## Ru5 Ta1 V4 (space group P4/mmm)
DFT (r2SCAN) results
orbital-resolved DOS at EF for Ta 5d (eV⁻¹ per Ta atom): 0.58
orbital-resolved DOS at EF for V 3d (eV⁻¹ per V atom): 1.31
orbital-resolved DOS at EF for Ru 4d (eV⁻¹ per Ru atom): 0.53

## W2MoTe2Se4 (space group P3m1)
r²SCAN+rVV10 results
mean atomic volume: 23 Å³ per atom

## Li2 P2 Rb2 Se6 (space group C2/m)
r²SCAN+rVV10 results
hole eff. mass (b direction): 0.52 mₑ
mh at 8° to [100]: 1.2 mₑ
m* of holes at 8° from the normal to (001): 3.6 mₑ

## La2 Se3 Sr1 (space group P-3m1)
r²SCAN+rVV10 results
plasma frequency: 2.85 eV
Fermi-surface rms average of vF: 4.75 ×10⁵ m/s
interconnect figure of merit ρλ: 30.4 ×10⁻¹⁶ Ω m²
lowest plasma frequency ωp: 1.49 eV
maximum plasma frequency: 3.33 eV
best-axis ρλ: 22.7 ×10⁻¹⁶ Ω m²

## Bi1 Ni1 O3 (space group R3)
r²SCAN+U results
magnetic moment per atom: 0.0 μ_B/atom

## inverse spinel MgFe₂O₄ (space group Imma)
r²SCAN+U+rVV10 results
mean atomic volume: 10 Å³ per atom
experiment: MgFe2O4 (P4122): volume = 9.98 Å³/atom (diffraction)

## wurtzite AlN (space group P6₃mc), nearest-neighbor Mg_Al–V_Al pair
PBE0 results
remark: Mg_Al–v_Al can rearrange into a lower defect
transition level ε(-1/0) measured from the VBM: 1.91 eV
transition level ε(-2/-1) measured from the VBM: 2.68 eV
transition level ε(-3/-2) measured from the VBM: 3.29 eV

## F2 Fe1 Sn2 Te2 (space group P-4m2)
DFT (r2SCAN) results
mean atomic volume: 23 Å³ per atom

## Al1 Cu2 In1 Se4 (space group I-42m), Sn_In defect
DD-RSH-CAM results
transition level ε(0/+1) measured from the VBM: 1.18 eV
transition level ε(0/+1) measured down from the CBM: 0.51 eV
transition level ε(-1/0) measured from the VBM: 1.52 eV
transition level ε(-1/0) measured down from the CBM: 0.17 eV

## C2 Si1 Zr1 (space group P3m1)
SOGGA11 results
mean atomic volume: 13 Å³ per atom

## Fe1 Ir1 O6 Sc1 (space group P-31c)
r²SCAN+U shifted to the HSE06 gap results
n⊥c (λ = 589 nm): 4.09
index of refraction for c-polarized light (589 nm): 4.56

## Co1 Fe4 O8 Zn1 (space group F-43m)
r²SCAN+U results
effective density of states at the valence band edge at 300 K: 3.6e+20 cm^-3
energy separation to the next valence band of the same spin: 0.00 eV
absolute VBM↑–VBM↓ separation: 0.80 eV

## Ag1 Au1 Ga2 S4 (space group P222₁)
DFT-PBEsol results
mh* (harmonic average over directions): 0.214 mₑ

## C3 Mn4 Y2 Zn3 (space group C2/c)
DFT (r2SCAN) results
avg. Bader charge (Y): 1.71 e
avg. Bader charge (Mn): 0.77 e
avg. Bader charge (Zn): -0.55 e
avg. Bader charge (C): -1.61 e

## Al1 In1 O3 (space group P6₃/mmc), Mg_In defect
DD-RSH-CAM results
remark: further charges may be stable
transition level ε(-1/0) measured from the VBM: 1.78 eV
transition level ε(-1/0) measured down from the CBM: 3.77 eV

## Zn3BeTe4 (space group P-43m), Te on Zn's site
r²SCAN+rVV10 with HSE06 band edges results
E_ZPL (hole capture, initial charge -1): 1.47 eV
reorganization energy for hole capture by the q = -1 defect: 0.79 eV
mean phonon energy Eph for capture of a hole by the -1 charge state: 12 meV
Huang–Rhys factor S (lower bound, hole capture, q = -1): 66.0
classical hole capture barrier (q = -1): 0.15 eV
peak emission energy Eem for hole capture at charge -1 (if radiative): 0.68 eV

## Ba2 Lu1 O6 P1 (space group Fm-3m)
DFT (r2SCAN) results
electron effective mass: 0.42 mₑ

## delafossite LaCuO2 (space group R-3m), electrons
HSE06 + spin-orbit coupling results
thermoelectric power (TEP) at 600 K with doping of 1e+18 per cubic centimetre: -651 uV/K
thermoelectric power (TEP) at 600 K with doping of 1e+19 per cubic centimetre: -453 uV/K
thermoelectric power (TEP) at 600 K with doping of 1e+20 per cubic centimetre: -259 uV/K
thermoelectric power (TEP) at 600 K with doping of 1e+21 per cubic centimetre: -97 uV/K

## CoCu (space group R-3m), (11-20) surface, 5.0 Å film
DFT-PBEsol results
near-Fermi-level density of states (DOS, window half-width ≈ 0.2 eV): 0.803 states/eV per atom
highest spin magnetic moment among all atomic sites: 1.842 Bohr magnetons

## Os3IrB4 (space group P-6m2)
time-dependent r²SCAN results
main EELS peak energy (TDDFT): 29.1 eV

## Al2 O7 S1 W2 (space group Imm2)
DFT-PBEsol results
remark: doubtful: the cell and its end members may not have kept one structure
ΔH_mix relative to WAlO₄ (Cmmm) and WAlS₄ (Cmmm): 193.6 meV/atom

## As1 F6 Li1 (space group R-3), V_F defect
DD-RSH-CAM results
transition level ε(0/+1) measured from the VBM: 8.49 eV
transition level ε(0/+1) measured down from the CBM: 5.06 eV
transition level ε(-1/0) measured from the VBM: 9.46 eV
transition level ε(-1/0) measured down from the CBM: 4.09 eV

## C₁₂H₁₂NO₂P (space group P2₁)
r²SCAN+rVV10 results
electron effective mass for density of states calculations: 11 mₑ
electron effective density of states (Nc) at 300 K: 8.7e+20 cm^-3
energy difference between the first and second conduction bands: 0.00 eV
effective mass of holes: 6.4 mₑ
hole DOS mass mdh: 13 mₑ
effective density of states at the valence band edge at 300 K: 1.2e+21 cm^-3

## wurtzite CdSe, on the r2SCAN+rVV10 structure
r²SCAN0 results
calculated direct gap Eg^dir: 2.48 eV
experiment: band gap = 1.74 eV (α, 298 K)